NaCl-type yttrium monosulfide (biaxially strained by -0.8% in the (001) plane) was studied in DFT (r2SCAN), where its volume equals 20.8 Å³/atom. Experimentally, unstrained YS (Fm-3m) has a volume of 20.65 Å³/atom (diffraction).
Within r2SCAN+U, sarcopside-type nickel phosphate (P21/c, No. 14) is found to have a density of 4.38 g/cm3 and a formation energy with respect to competing phases of -31 meV/atom.
Rb2LiYP2 (P-4m2, No. 115) was studied in r2SCANh, where its calculated minimum direct band gap equals 2.99 eV, its density equals 3.17 g/cm3 and its formation energy with respect to competing phases equals -3 meV/atom.
Ba2PbThO6 (R-3, No. 148) was studied in DFT (r2SCAN), where its density equals 7.90 g/cm3, its formation energy with respect to competing phases equals 23 meV/atom and its cohesive energy equals 5.77 eV per atom.